First-principles data

## hexagonal BaAgSb (P6₃/mmc, no. 194)
PET-OMAD-S (machine-learned potential) results
lowest optical phonon at the zone centre (negative if imaginary): 54.71 cm⁻¹
mean linear thermal expansion coefficient at 300 K: 20.45 10⁻⁶/K
thermal expansion coefficient across the c axis at 300 K: 9.894 10⁻⁶/K
thermal expansion coefficient along the c axis at 300 K: 41.55 10⁻⁶/K
mean Grüneisen parameter at 300 K: 1.764
heat capacity at constant pressure at 300 K: 75.90 J/(mol K)

## antifluorite Mg2Ge (Fm-3m), at 3 GPa
DFT (PBE) results
lowest optical phonon at the zone centre (negative if imaginary): 231.2 cm⁻¹
mean linear thermal expansion coefficient at 300 K: 12.88 10⁻⁶/K
mean Grüneisen parameter at 300 K: 1.322
heat capacity at constant pressure at 300 K: 69.87 J/(mol K)
entropy at 298.15 K: 85.89 J/(mol K)
measured: Mg2Ge (Fm-3m) at ambient pressure: linear thermal expansion coefficient = 15 10⁻⁶/K (300 K), Grüneisen parameter = 1.46 (polycrystal, 295 K, macroscopic value from thermal expansion and calorimetry), heat capacity = 16.62 cal/(mol K) (298 K), standard entropy = 86.7 J/(mol K) (298 K)

## L12 scandium trialuminide (ScAl3), under an applied pressure of 20 GPa
DFT (PBEsol) results
lowest optical phonon at the zone centre (negative if imaginary): 307.7 cm⁻¹
mean linear thermal expansion coefficient at 300 K: 6.342 10⁻⁶/K
mean Grüneisen parameter at 300 K: 1.307
heat capacity at constant pressure at 300 K: 84.36 J/(mol K)
entropy at 298.15 K: 73.96 J/(mol K)
measured: ScAl3 (Pm-3m) at ambient pressure: linear thermal expansion coefficient = 16 10⁻⁶/K (polycrystal, 298 to 1173 K, push-rod dilatometry)

## stishovite (silica) (SiO2)
DFT (PBEsol) results
lowest optical phonon at the zone centre (negative if imaginary): 216.7 cm⁻¹
mean linear thermal expansion coefficient at 300 K: 4.112 10⁻⁶/K
thermal expansion coefficient across the c axis at 300 K: 5.193 10⁻⁶/K
thermal expansion coefficient along the c axis at 300 K: 1.951 10⁻⁶/K
mean Grüneisen parameter at 300 K: 1.196
heat capacity at constant pressure at 300 K: 42.39 J/(mol K)
measured: linear thermal expansion coefficient = 8 10⁻⁶/K (stishovite, along a, 291 to 773 K), linear thermal expansion coefficient = 7.8 10⁻⁶/K (stishovite, along a, 300 K), linear thermal expansion coefficient = 4.1 10⁻⁶/K (stishovite, along c, 298 to 673 K), Grüneisen parameter = 1.2 (stishovite), heat capacity = 42.99 J/(mol K) (stishovite, 298 K)

## wurtzite BP (P63mc), at 16 GPa
DFT-LDA results
lowest optical phonon at the zone centre (negative if imaginary): 205.5 cm⁻¹
mean linear thermal expansion coefficient at 300 K: 1.669 10⁻⁶/K
thermal expansion coefficient across the c axis at 300 K: 1.603 10⁻⁶/K
thermal expansion coefficient along the c axis at 300 K: 1.801 10⁻⁶/K
mean Grüneisen parameter at 300 K: 0.544
heat capacity at constant pressure at 300 K: 27.16 J/(mol K)
measured: BP (F-43m) at ambient pressure: linear thermal expansion coefficient = 2.94 10⁻⁶/K (300 K, handbook value); BP (cubic, F-43m) at ambient pressure: heat capacity = 29.6 J/(mol K); BP (zinc blende, F-43m) at ambient pressure: linear thermal expansion coefficient = 3.2 10⁻⁶/K (300 K, single-crystal XRD plus neutron powder diffraction)

## trigonal InAlP₂ (P3m1, no. 156)
PET-OMAD-S (machine-learned potential) results
lowest optical phonon at the zone centre (negative if imaginary): 70.06 cm⁻¹
mean linear thermal expansion coefficient at 300 K: 3.325 10⁻⁶/K
thermal expansion coefficient across the c axis at 300 K: 4.204 10⁻⁶/K
thermal expansion coefficient along the c axis at 300 K: 1.567 10⁻⁶/K
mean Grüneisen parameter at 300 K: 0.461
heat capacity at constant pressure at 300 K: 87.20 J/(mol K)

## cubic MgAg₂Al (Fm3̄m, no. 225)
PET-OMAD-S (machine-learned potential) results
lowest optical phonon at the zone centre (negative if imaginary): 86.85 cm⁻¹
mean linear thermal expansion coefficient at 300 K: 22.00 10⁻⁶/K
mean Grüneisen parameter at 300 K: 2.375
heat capacity at constant pressure at 300 K: 98.76 J/(mol K)
entropy at 298.15 K: 151.36 J/(mol K)

## trigonal Pb₂CdS₃ (P3̄m1, no. 164)
DFT (PBEsol) results
lowest optical phonon at the zone centre (negative if imaginary): 49.48 cm⁻¹
mean linear thermal expansion coefficient at 300 K: 18.36 10⁻⁶/K
thermal expansion coefficient across the c axis at 300 K: 15.35 10⁻⁶/K
thermal expansion coefficient along the c axis at 300 K: 24.37 10⁻⁶/K
mean Grüneisen parameter at 300 K: 2.188
heat capacity at constant pressure at 300 K: 149.58 J/(mol K)

## ZnCdTe2 (P-4m2)
PET-OMAD-S (machine-learned potential) results
lowest optical phonon at the zone centre (negative if imaginary): 44.14 cm⁻¹
mean linear thermal expansion coefficient at 300 K: 6.713 10⁻⁶/K
mean Grüneisen parameter at 300 K: 0.663
heat capacity at constant pressure at 300 K: 97.20 J/(mol K)
entropy at 298.15 K: 176.64 J/(mol K)

## orthorhombic TaW₂Nb (Pmmm, no. 47)
PET-OMAD-S (machine-learned potential) results
lowest optical phonon at the zone centre (negative if imaginary): 128.8 cm⁻¹
mean linear thermal expansion coefficient at 300 K: 6.139 10⁻⁶/K
mean Grüneisen parameter at 300 K: 1.726
heat capacity at constant pressure at 300 K: 96.16 J/(mol K)
entropy at 298.15 K: 139.44 J/(mol K)

## tetragonal Ti₂Cd (I4/mmm, no. 139)
DFT (PBEsol) results
lowest optical phonon at the zone centre (negative if imaginary): 110.3 cm⁻¹
mean linear thermal expansion coefficient at 300 K: 9.996 10⁻⁶/K
mean Grüneisen parameter at 300 K: 1.381
heat capacity at constant pressure at 300 K: 72.39 J/(mol K)
entropy at 298.15 K: 96.90 J/(mol K)

## rhombohedral NaInO₂ (sodium indate) (R3̄m, no. 166)
PET-OMAD-S (machine-learned potential) results
lowest optical phonon at the zone centre (negative if imaginary): 142.8 cm⁻¹
mean linear thermal expansion coefficient at 300 K: 13.86 10⁻⁶/K
thermal expansion coefficient across the c axis at 300 K: 14.80 10⁻⁶/K
thermal expansion coefficient along the c axis at 300 K: 11.98 10⁻⁶/K
mean Grüneisen parameter at 300 K: 1.327
heat capacity at constant pressure at 300 K: 85.68 J/(mol K)

## AgAl (R-3m)
DFT (PBEsol) results
lowest optical phonon at the zone centre (negative if imaginary): 66.78 cm⁻¹
mean linear thermal expansion coefficient at 300 K: 17.66 10⁻⁶/K
mean Grüneisen parameter at 300 K: 2.264
heat capacity at constant pressure at 300 K: 49.20 J/(mol K)
entropy at 298.15 K: 68.80 J/(mol K)

## MgZnSSe (R3m)
PET-OMAD-S (machine-learned potential) results
lowest optical phonon at the zone centre (negative if imaginary): 54.44 cm⁻¹
mean linear thermal expansion coefficient at 300 K: 7.263 10⁻⁶/K
mean Grüneisen parameter at 300 K: 0.740
heat capacity at constant pressure at 300 K: 91.76 J/(mol K)
entropy at 298.15 K: 126.40 J/(mol K)

## trigonal Ga₂PSb (P3m1, no. 156)
DFT (PBEsol) results
lowest optical phonon at the zone centre (negative if imaginary): 48.21 cm⁻¹
mean linear thermal expansion coefficient at 300 K: 6.183 10⁻⁶/K
thermal expansion coefficient across the c axis at 300 K: 6.222 10⁻⁶/K
thermal expansion coefficient along the c axis at 300 K: 6.106 10⁻⁶/K
mean Grüneisen parameter at 300 K: 0.737
heat capacity at constant pressure at 300 K: 92.76 J/(mol K)

## tetragonal NbP (niobium phosphide) (I4₁md, no. 109), under an applied pressure of 6 GPa
PET-OMAD-S (machine-learned potential) results
lowest optical phonon at the zone centre (negative if imaginary): 178.0 cm⁻¹
mean linear thermal expansion coefficient at 300 K: 6.357 10⁻⁶/K
mean Grüneisen parameter at 300 K: 1.636
heat capacity at constant pressure at 300 K: 43.00 J/(mol K)
entropy at 298.15 K: 43.12 J/(mol K)

## cubic Li₂CuGe (F4̄3m, no. 216)
DFT (PBEsol) results
lowest optical phonon at the zone centre (negative if imaginary): 162.1 cm⁻¹
mean linear thermal expansion coefficient at 300 K: 22.01 10⁻⁶/K
mean Grüneisen parameter at 300 K: 1.575
heat capacity at constant pressure at 300 K: 89.88 J/(mol K)
entropy at 298.15 K: 104.24 J/(mol K)

## LiGa3 (Pm-3m)
DFT (PBEsol) results
lowest optical phonon at the zone centre (negative if imaginary): 97.01 cm⁻¹
mean linear thermal expansion coefficient at 300 K: 29.20 10⁻⁶/K
mean Grüneisen parameter at 300 K: 1.925
heat capacity at constant pressure at 300 K: 99.80 J/(mol K)
entropy at 298.15 K: 150.00 J/(mol K)

## SrAgP (P63/mmc)
DFT (PBEsol) results
lowest optical phonon at the zone centre (negative if imaginary): 79.14 cm⁻¹
mean linear thermal expansion coefficient at 300 K: 14.52 10⁻⁶/K
thermal expansion coefficient across the c axis at 300 K: 12.48 10⁻⁶/K
thermal expansion coefficient along the c axis at 300 K: 18.60 10⁻⁶/K
mean Grüneisen parameter at 300 K: 1.503
heat capacity at constant pressure at 300 K: 72.54 J/(mol K)

## cubic ReSTe (F4̄3m, no. 216)
PET-OMAD-S (machine-learned potential) results
lowest optical phonon at the zone centre (negative if imaginary): 85.88 cm⁻¹
mean linear thermal expansion coefficient at 300 K: -0.920 10⁻⁶/K
mean Grüneisen parameter at 300 K: -0.126
heat capacity at constant pressure at 300 K: 67.92 J/(mol K)
entropy at 298.15 K: 92.25 J/(mol K)

## cubic AuAgZn₂ (Fm3̄m, no. 225)
DFT (PBEsol) results
lowest optical phonon at the zone centre (negative if imaginary): 99.71 cm⁻¹
mean linear thermal expansion coefficient at 300 K: 20.51 10⁻⁶/K
mean Grüneisen parameter at 300 K: 3.004
heat capacity at constant pressure at 300 K: 103.08 J/(mol K)
entropy at 298.15 K: 177.72 J/(mol K)

## CrB-type calcium monosilicide (CaSi)
PET-OMAD-S (machine-learned potential) results
lowest optical phonon at the zone centre (negative if imaginary): 162.9 cm⁻¹
mean linear thermal expansion coefficient at 300 K: 13.48 10⁻⁶/K
mean Grüneisen parameter at 300 K: 1.318
heat capacity at constant pressure at 300 K: 46.36 J/(mol K)
entropy at 298.15 K: 55.70 J/(mol K)
measured: heat capacity = 46.42 J/(mol K) (orthorhombic, 298.15 K), standard entropy = 45.19 J/(mol K) (orthorhombic, 298.15 K)

## M'-YTaO4 (P2/c)
DFT (PBEsol) results
lowest optical phonon at the zone centre (negative if imaginary): 119.7 cm⁻¹
mean linear thermal expansion coefficient at 300 K: 7.641 10⁻⁶/K
mean Grüneisen parameter at 300 K: 1.329
heat capacity at constant pressure at 300 K: 114.96 J/(mol K)
entropy at 298.15 K: 114.12 J/(mol K)
measured: standard entropy = 115.6 J/(mol K) (M' monoclinic, powder, 298 K, cryogenic heat capacity measurements); YTaO4 (C2/c): linear thermal expansion coefficient = 10 10⁻⁶/K (polycrystal, 298 to 1673 K, push-rod dilatometry)

## ThCr2Si2-type LaCo₂Si₂
DFT (PBEsol) results
lowest optical phonon at the zone centre (negative if imaginary): 155.7 cm⁻¹
mean linear thermal expansion coefficient at 300 K: 8.757 10⁻⁶/K
mean Grüneisen parameter at 300 K: 1.413
heat capacity at constant pressure at 300 K: 114.35 J/(mol K)
entropy at 298.15 K: 133.85 J/(mol K)